Calculated properties

formula  symmetry  system  method  remark  result  measured
Sc₂SrSb  Cmcm  -  a learned potential, on slabs that it relaxed and DFT didn't  -  weighted surface energy ⟨γ⟩ from the Wulff construction (slabs optimised with an ML potential, not with DFT) 0.75 J m-2; area fraction of the dominant facet family in the Wulff shape (MLIP-relaxed slabs, no DFT relaxation) 47 %; equilibrium crystal shape (ECS) flatness (slabs relaxed by ML potential, not DFT) 2.1; Wulff shape elongation (MLIP-relaxed slabs, no DFT relaxation) 1.01; Wulff shape sphericity (MLIP-relaxed slabs, no DFT relaxation) 0.83  -
MoNbTaP₃  P-6  -  PBE+rVV10L  -  formation energy from the elements -0.90 eV/atom  -
Ra3Cd2O3S2  R3m  -  r2SCAN  -  crystal density 6.73 g/cm3; formation energy ΔE_cp relative to the most competing phases 21 meV per atom; cohesive energy (E_coh) 4.02 eV/atom  -
wurtzite SiC  -  -  PBE  -  cell volume per atom 10.5 Å³ per atom  volume 10.34 Å³/atom (diffraction)
CoRuI5  C2/m  -  r²SCAN+U+rVV10  -  formation energy from the elements -0.18 eV/atom  -
ZrAuGa  F-43m  -  HSE06  -  theoretical band gap E_g 0.91 eV  -
Ba2AlSbO6  Fm-3m  -  a calculation of effective masses (r²SCAN on HSE06's structure, without spin-orbit coupling)  -  average hole effective mass 1.80 m_e; electron density-of-states effective mass 0.29 m_e; lightest principal electron mass 0.29 m_e; m*_e along the heaviest axis 0.29 m_e; vertical energy gap from the conduction band edge to the next band up 3.35 eV; hole DOS mass 6.19 m_e  -
tetragonal HfH₂  -  -  PBEsol  without LO-TO splitting  highest optical phonon frequency at Γ 1388 1/cm  -
AlBNP  P3m1  +1% uniaxial strain along [11-20], other dimensions held  PBEsol  -  mean distance to the closest neighbouring atom 1.769 Å; minimum first-shell distance around B 1.595 Å; longest B bond length in the first coordination shell 1.595 Å  -
Mn₂MgLiTe₄  I-4  -  r²SCANh  -  formation energy from the elements -0.78 eV/atom  -
GaIn₄Sb₅  R3m  -  LDA  doubtful  N(E) within ~0.2 eV of E_F 0.025 states/eV per atom  -
KAuTe2  Pmmm  -  HSEsol  -  crystal density 5.66 g/cm3; formation energy ΔE_cp relative to the most competing phases 49 meV per atom  -